DFT results

At the r2SCAN meta-GGA level, ScCo3B2 (P6/mmm) shows a mean Bader basin volume (Sc) of 10.1 Å³, a mean Bader basin volume (Co) of 11.4 Å³ and a mean Bader basin volume (B) of 8.1 Å³. According to HSE06 + spin-orbit coupling, positive charge carriers (holes) in CaZnSbF (P4/nmm) has a Seebeck coefficient at 900 K (doping 1e+18 per cm³) of 313 μV/K, a Seebeck coefficient at 900 K (doping 1e+19 per cm³) of 487 μV/K, a Seebeck coefficient at 900 K (doping 1e+20 per cm³) of 304 μV/K and a Seebeck coefficient at 900 K (doping 1e+21 per cm³) of 119 μV/K. According to r2SCAN + spin-orbit coupling, Zr2FePtSb2 (I-42d) (remark: The undoped crystal's own electrons and holes change the coefficient by 10 μV/K or more up to 10¹⁸ per cm³ at 900 K, and the second set's often at heavier doping and lower temperature too. Those values hang on the gap, and on giving electrons and holes the same relaxation time. HSE06 gives these bands a gap of 1.54 eV) has a undoped conductivity over relaxation time (600 K) of 0.00018 ×10¹⁸ per Ω m s and a undoped conductivity over relaxation time (900 K) of 0.015 ×10¹⁸ per Ω m s. According to r2SCAN meta-GGA, a gamma-tricalcium phosphate(11-20) slab has a surface energy of 0.86 J/m2. At the r2SCAN meta-GGA level, La4MgSi3O13 (P63) shows a nearest neighbours (Si–O) of 1.62 Å, a nearest neighbours (Mg–O) of 2.17 Å and a nearest neighbours (La–O) of 2.32 Å. At the r2SCAN meta-GGA level, V2CrSi (Ama2) shows a colour CIELAB (L*) of 83, a colour CIELAB (a*) of 0.00, a colour CIELAB (b*) of 0.00 and a colour CIELAB (C*) of 0.00. According to r2SCANh, monoclinic zinc molybdate has a volume of 10.8 Å³/atom. When ZnMoO4 (P-1) is measured, the volume is 14.27 Å³/atom (diffraction). According to r2SCAN meta-GGA, HfCoAl4 (Pmma) has a sizes of spin moments (with spin-orbit coupling, Co) of 0.27 μB and a net spin moment (with spin-orbit coupling) of 0.47 μB per formula unit. At the r2SCAN meta-GGA level, Sc2ZrRu3 (P-3m1) shows a mean Bader basin volume (Sc) of 10.0 Å³, a mean Bader basin volume (Zr) of 13.1 Å³ and a mean Bader basin volume (Ru) of 22.1 Å³. At the RPA@r2SCAN level, Al3BAs2P2 (Fmm2) shows an energy of mixing from B2AsP and Al2AsP in the P-4m2 structure of 111.9 meV/atom. According to r2SCAN meta-GGA, Mn2Co2NiRhGa2 (P-4m2) (remark: metallic, and in good metals electrons carry most of the heat) has a bulk over shear modulus of 2.08, a longitudinal sound speed of 5.72 km/s, a transverse sound speed of 3.10 km/s, a mean sound speed of 3.46 km/s, a Debye temperature of 446 K and a minimum lattice thermal conductivity of 1.2 W/(m K). According to r2SCAN meta-GGA, Ca2RhPt3Ga4 (P-4m2) has a width of hyperbolic range of 0.00 eV and a mean interband ε2 from 800 to 2500 nm of 46. According to r2SCAN meta-GGA, BaTiO (Cmcm) has a volume of 26.1 Å³/atom. According to r2SCAN+rVV10, AgCd (Pm-3m) has a shear modulus of 22.3 GPa and a Young's modulus of 62.1 GPa. At the G0W0 with spin-orbit coupling level, BaBS3 (P21/c) shows a calculated band gap of 4.50 eV. According to HSE06 hybrid DFT, Ti5O9(SO4) (P-1) (remark: without LO-TO splitting) has a top optical phonon of 1432 cm-1. According to r2SCAN+rVV10 with HSE06 band edges, a tellurium vacancy defect (Vac(Te)) in InSiTe3 (C2/m) (Wyck. 4i, x/a = 0.25, y/b = 0, z/c = 0.26) has a zero phonon line (electron capture at charge +1) of 0.79 eV, a relaxation energy (electron capture at charge +1) of 0.40 eV, a mean phonon energy (electron capture at charge +1) of 19 meV, a lower bound on the Huang Rhys factor (electron capture at charge +1) of 20.9, a classical barrier to nonradiative capture (electron capture at charge +1) of 0.09 eV and an emission peak if radiative (electron capture at charge +1) of 0.39 eV. At the r2SCAN shifted to the HSE06 gap level, α-sodium disulfide shows a calculated onset above band gap of 2.51 eV, an onset of direct absorption at 10 per μm of 5.38 eV, a direct absorption at 589 nm of 0.00 per μm and an efficiency of an ideal solar cell 0.5 μm thick by direct absorption of 1.6 %. According to DFT (PBEsol), Am2O2BrCl (P4mm) (superlattice period 1 + 1) (remark: doubtful) has a density of states within about 0.4 eV of the Fermi level of 1.435 states/eV per atom and a spin polarisation near the Fermi level of 100 %. According to strained cells' levels (r2SCAN, without spin-orbit coupling), chalcopyrite MgSnAs2 (temperature: 600, bands: hse06, carriers: electrons, doping: 19) has an electrons' deformation potential of 4.6 eV. At the HSE06 hybrid DFT level, Mg2GeO4 (magnesium orthogermanate) (Fd-3m) shows a calculated band gap of 5.21 eV. Experiment gives Mg2GeO4 (spinel, Fd-3m) an optical gap of 5.1 eV (film, spectroscopic ellipsometry). According to MACE-MPA-0 (machine-learned potential), BaCrO3 (Pm-3m) (cell parameters taken from BaMoO3) has a lowest optical phonon at the zone centre (negative if imaginary) of -114.3 cm⁻¹. At the r2SCAN+U and HSE06 level, hexagonal lithium manganese borate shows a static permittivity of 7.1. At the r2SCAN meta-GGA level, a Mg2AuInS4(110) slab (Cm) (remark: perhaps lowered by a distortion) shows a surface energy of 0.43 J/m2.